Formula, Symmetry, Theory, Result, expt.
DyH2, Fm-3m, DFT (r2SCAN), energy above hull 0.0 meV/atom; states at Fermi level 0.21 per eV per atom; unenhanced Sommerfeld coefficient 1.47 mJ/(mol K²); density 7.86 g/cm³, density = 7.76 g/cm³ (fluorite)
distorted 1T-NbTe2, -, "r2SCAN+rVV10, quasi-harmonic to first order, at constant pressure, with the electrons' part, if any", heat capacity at constant pressure at 300 K by r2SCAN 73.5 J/(mol K), -
Cs5As2Br12, R-3m, r2SCAN+rVV10, vibrational entropy (50 K) 230 J/(mol K); vibrational entropy (100 K) 479 J/(mol K); vibrational entropy (200 K) 781 J/(mol K); vibrational entropy (298 K) 965 J/(mol K); vibrational entropy (600 K) 1292 J/(mol K); vibrational entropy (1000 K) 1535 J/(mol K), -
PdSn4, Ccce, DFT (r2SCAN), energy above hull 55 meV/atom; cohesive energy 3.58 eV/atom; states at Fermi level 0.32 per eV per atom; unenhanced Sommerfeld coefficient 3.75 mJ/(mol K²); density 8.00 g/cm³; formation energy with spin-orbit coupling -0.142 eV/atom, "formation enthalpy = -135 kJ/mol; PdSn4 (Aea2): Sommerfeld coefficient = 4 mJ/(mol K²) (from the low-temperature heat capacity, on a single crystal)"